Nb6AlGa in Pm-3 | PBEsol+DMFT | electronic heat capacity coefficient 34.320 mJ/(mol K²)
CuIr4Ni in P3m1, No. 156, on the lattice of Co4NiCu | PBEsol+DMFT | electronic heat capacity coefficient 11.664 mJ/(mol K²)
B4CaSc in P6/mmm, No. 191 | r2SCAN meta-GGA | E_above_hull 77 meV per atom | cohesive energy 5.71 eV atom⁻¹ | electronic density of states at the Fermi level N(EF) 0.18 per eV per atom | bare Sommerfeld coefficient 2.58 mJ/(mol K²) | mass density 3.20 g/cm^3
LiMoOsAl in F-43m, (110) surface, 6.4 Å film | PBEsol+DMFT | electronic heat capacity coefficient 9.328 mJ/(mol K²)
BiCo3CuIn in P3m1, No. 156 | PBEsol+DMFT | electronic heat capacity coefficient 34.362 mJ/(mol K²)
B6Nb5Ni2Tc in Amm2, No. 38, element: Tc | a learned potential, harmonic, on a structure that the potential relaxed and DFT didn't | upper-to-lower edge frequency ratio of the lowest phonon band gap (machine-learning potential, 1 if no gap) 1.4 | ZPE (MLIP) 67.0 meV per atom | MLIP vibrational entropy S_vib at 298 K 246 J/(mol K) | MLIP-predicted mean technetium phonon frequency 181 1/cm | MLIP-predicted per-axis RMS thermal displacement of Tc atoms at 298 K 0.059 angstrom
Nb5Si3 in I4/mcm, No. 140 | r2SCAN meta-GGA | heat capacity at constant volume (50 K) 26.4 J/(mol K) | heat capacity at constant volume (100 K) 91.2 J/(mol K) | heat capacity at constant volume (200 K) 155.2 J/(mol K) | heat capacity at constant volume (298 K) 176.8 J/(mol K) | heat capacity at constant volume (600 K) 193.6 J/(mol K) | heat capacity at constant volume (1000 K) 197.6 J/(mol K) [experiment: heat capacity = 43.349 cal/(mol K) (298 K)]
CrNi6V in Amm2, No. 38 | r2SCAN meta-GGA | E_above_hull 74 meV per atom | cohesive energy 4.55 eV atom⁻¹ | electronic density of states at the Fermi level N(EF) 0.86 per eV per atom | bare Sommerfeld coefficient 16.16 mJ/(mol K²) | mass density 8.55 g/cm^3
In2TeS4 in I4/m | r²SCAN+rVV10 | phonon entropy at 50 K 37.8 J/(mol K) | phonon entropy at 100 K 92.4 J/(mol K) | phonon entropy at 200 K 180.6 J/(mol K) | phonon entropy at 298 K 242.2 J/(mol K) | phonon entropy at 600 K 359.1 J/(mol K) | phonon entropy at 1000 K 447.3 J/(mol K)
Al4NiPb in P4/mmm, No. 123 | PBEsol+DMFT | electronic heat capacity coefficient 5.508 mJ/(mol K²)
S2SnTe2Ti in P3m1, No. 156 | PBEsol+DMFT | electronic heat capacity coefficient 3.906 mJ/(mol K²)
Nb2Cu in P4/nmm | r2SCAN meta-GGA | E_above_hull 57 meV per atom | cohesive energy 5.54 eV atom⁻¹ | electronic density of states at the Fermi level N(EF) 0.70 per eV per atom | bare Sommerfeld coefficient 4.95 mJ/(mol K²) | mass density 8.58 g/cm^3
Al6Co3Ni in Amm2, No. 38, on the lattice of Ru3NiAl6 | PBEsol+DMFT | electronic heat capacity coefficient 28.34 mJ/(mol K²)
Al2GeTe in I-42d, No. 122 | r²SCAN+rVV10 | phonon entropy at 50 K 15.2 J/(mol K) | phonon entropy at 100 K 43.6 J/(mol K) | phonon entropy at 200 K 91.2 J/(mol K) | phonon entropy at 298 K 125.6 J/(mol K) | phonon entropy at 600 K 191.6 J/(mol K) | phonon entropy at 1000 K 241.6 J/(mol K)
O6Si2Sn in C2/c, No. 15 | r2SCAN meta-GGA | phonon entropy at 50 K 6.3 J/(mol K) | phonon entropy at 100 K 27.9 J/(mol K) | phonon entropy at 200 K 81.0 J/(mol K) | phonon entropy at 298 K 131.4 J/(mol K) | phonon entropy at 600 K 250.2 J/(mol K) | phonon entropy at 1000 K 354.6 J/(mol K)
AlSnS2 in R-3m | r2SCAN meta-GGA | E_above_hull 81 meV per atom | cohesive energy 4.03 eV atom⁻¹ | electronic density of states at the Fermi level N(EF) 0.16 per eV per atom | bare Sommerfeld coefficient 1.52 mJ/(mol K²) | mass density 4.12 g/cm^3 | ΔEf with SOC -0.832 eV atom⁻¹
Au3In with Ni on 2 of 18 Au sites and Al on 3 of 6 In sites | r2SCAN meta-GGA (remark: it fails the test of stability) | ΔV/V on formation from the elements -3.59 % | enthalpy of formation from the elements -0.178 eV/atom | energy above competing phases 0.050 eV/atom
Ba2GeSe5Y in Cmc21, No. 36 | r²SCAN+rVV10 | E_above_hull 40 meV per atom | cohesive energy 4.73 eV atom⁻¹ | electronic density of states at the Fermi level N(EF) 0.05 per eV per atom | bare Sommerfeld coefficient 0.99 mJ/(mol K²) | mass density 5.21 g/cm^3
BaEuAg2P2 in P-3m1 | r2SCAN meta-GGA | E_above_hull 1 meV per atom | cohesive energy 3.68 eV atom⁻¹ | electronic density of states at the Fermi level N(EF) 0.11 per eV per atom | bare Sommerfeld coefficient 1.50 mJ/(mol K²) | mass density 6.52 g/cm^3
Ag3Mg2Zn4 in C2/m, No. 12 | r2SCAN meta-GGA | E_above_hull 56 meV per atom | cohesive energy 2.07 eV atom⁻¹ | electronic density of states at the Fermi level N(EF) 0.26 per eV per atom | bare Sommerfeld coefficient 5.40 mJ/(mol K²) | mass density 7.25 g/cm^3
CrRh6Ti in P4/mmm, No. 123 | r2SCAN meta-GGA | E_above_hull 17 meV per atom | cohesive energy 5.50 eV atom⁻¹ | electronic density of states at the Fermi level N(EF) 0.86 per eV per atom | bare Sommerfeld coefficient 16.24 mJ/(mol K²) | mass density 10.83 g/cm^3
SbSnTe4 in C2/m, No. 12 | r²SCAN+rVV10 | E_above_hull 59 meV per atom | cohesive energy 2.81 eV atom⁻¹ | electronic density of states at the Fermi level N(EF) 0.51 per eV per atom | bare Sommerfeld coefficient 7.20 mJ/(mol K²) | mass density 6.66 g/cm^3 | ΔEf with SOC -0.093 eV atom⁻¹
WC-type MoP, -2% biaxial strain in the (11-20) plane | PBEsol+DMFT | electronic heat capacity coefficient 2.040 mJ/(mol K²) [experiment: MoP (P-6m2): Sommerfeld coefficient = 2.38 mJ/(mol K²) (from the heat capacity, on a single crystal)]
O2Te in C2, No. 5 | r2SCAN meta-GGA | phonon entropy at 50 K 10.5 J/(mol K) | phonon entropy at 100 K 25.5 J/(mol K) | phonon entropy at 200 K 52.5 J/(mol K) | phonon entropy at 298 K 73.8 J/(mol K) | phonon entropy at 600 K 119.1 J/(mol K) | phonon entropy at 1000 K 155.4 J/(mol K) [experiment: O2Te (P41212): standard entropy = 69.89 J/(mol K) (298 K)]
Ti2Co2NiCuIn2 in P-4m2, double counting: fixed, bands: r2scan, kelvin: 600 | r²SCAN+DMFT at 600 K with a fixed double counting | percentage of magnetic-ion-derived states at the poorer edge of the DMFT gap Eg, reported as 0 if Eg is zero or set by a wide band 0.00 % | electronic heat capacity coefficient by DMFT 32.8 mJ/(mol K²)
Ca2Ge2LaZn2 in R-3m, No. 166 | r²SCAN+rVV10 | E_above_hull 93 meV per atom | cohesive energy 3.48 eV atom⁻¹ | electronic density of states at the Fermi level N(EF) 0.50 per eV per atom | bare Sommerfeld coefficient 8.26 mJ/(mol K²) | mass density 4.51 g/cm^3
B2NiW in Pm, No. 6 | PBEsol+DMFT | electronic heat capacity coefficient 4.416 mJ/(mol K²)
La2YPd9 in P4/mmm | r2SCAN meta-GGA | E_above_hull 1 meV per atom | cohesive energy 4.91 eV atom⁻¹ | electronic density of states at the Fermi level N(EF) 0.24 per eV per atom | bare Sommerfeld coefficient 6.7 mJ/(mol K²) | mass density 10.14 g/cm^3
B6Co2IrY2 in Cmmm, No. 65 | r2SCAN meta-GGA | E_above_hull 31 meV per atom | cohesive energy 6.24 eV atom⁻¹ | electronic density of states at the Fermi level N(EF) 0.38 per eV per atom | bare Sommerfeld coefficient 9.9 mJ/(mol K²) | mass density 7.72 g/cm^3 | ΔEf with SOC -0.606 eV atom⁻¹
CeScS3 in Cmcm | r2SCAN meta-GGA | E_above_hull 0.0 meV per atom | cohesive energy 5.70 eV atom⁻¹ | electronic density of states at the Fermi level N(EF) 0.09 per eV per atom | bare Sommerfeld coefficient 1.10 mJ/(mol K²) | mass density 4.28 g/cm^3
GeO8SiSn2 in C2/m, No. 12 | DFT (PBEsol) | lowest zone-centre optic mode frequency (negative when imaginary) 121.3 1/cm | ε∞ (isotropic average) 4.350 | average linear CTE at room temperature 4.577 ppm/°C | heat-capacity-weighted average of the mode Grüneisen parameters at room temperature 1.075 | constant-pressure heat capacity (Cp) at room temperature 212.6 J/(mol K) | standard entropy at 298.15 K 182.0 J/(mol K)
Te2Y3 in R-3m, No. 166 | r²SCAN+rVV10 | E_above_hull 74 meV per atom | cohesive energy 4.81 eV atom⁻¹ | electronic density of states at the Fermi level N(EF) 0.58 per eV per atom | bare Sommerfeld coefficient 6.80 mJ/(mol K²) | mass density 5.64 g/cm^3 | ΔEf with SOC -1.200 eV atom⁻¹